Within HSE06 + spin-orbit coupling, p-type carriers in scheelite-type NaTcO4 is found to have a peak thermoelectric power factor per relaxation time at 300 K of 18 ×10¹⁰ W/(m K² s), a peak thermoelectric power factor per relaxation time at 600 K of 29 ×10¹⁰ W/(m K² s) and a peak thermoelectric power factor per relaxation time at 900 K of 33 ×10¹⁰ W/(m K² s). rhombohedral GeTe was studied in revTPSS, where its formation energy from the elements equals -0.10 eV per atom. In experiments on it, the formation enthalpy is -49.5 kJ/mol (powder, 298 K). Within r²SCAN, Ti5TaNb2 (Cm) is found to have a Ti 3d orbital occupancy per atom of 2.9, a band center ε_3d − EF of occupied Ti states of -1.30 eV, a Ta 5d orbital occupancy per atom of 4.2, a band center ε_5d − EF of occupied Ta states of -1.67 eV, a Nb 4d orbital occupancy per atom of 4.5 and a band center ε_4d − EF of occupied Nb states of -1.66 eV. NbAg2 (Immm) was studied in WC, where its lowest optical phonon frequency at Γ (imaginary shown as negative) equals 94.99 cm⁻¹. Within r2SCAN+D4, a neutral vacancy on the P sublattice in glaserite-type Rb3LuP2O8 (pure-element reservoirs, 42-atom supercell) is found to have a formation energy E_f of 12.73 eV. Within r²SCAN, Sr2MgCu3Sn4 (P-4m2) is found to have a plasma frequency of 4.69 eV, an RMS Fermi velocity of 7.35 ×10⁵ m/s, a ρ·λ of 17.1 ×10⁻¹⁶ Ω m², a minimum plasma frequency of 3.50 eV, a largest principal plasma frequency of 5.18 eV and a resistivity × MFP along the best axis of 14.0 ×10⁻¹⁶ Ω m². The (100) surface of VCo3 (Pm-3m) (ending in VCo over 2 Co) was studied in r²SCAN, where its work function φ equals 4.45 eV. KCoIrSe3 (P21/m) was studied in r2SCAN shifted to the HSE06 gap, where its computed onset energy in excess of the band gap Eg equals 0.10 eV, its E_onset (direct absorption, α = 10/μm) equals 2.26 eV, its direct optical absorption coefficient α at λ = 589 nm equals 8.6 per μm and its limiting efficiency of a 0.5-micrometre-thick solar cell based on the direct absorption spectrum equals 21.3 %.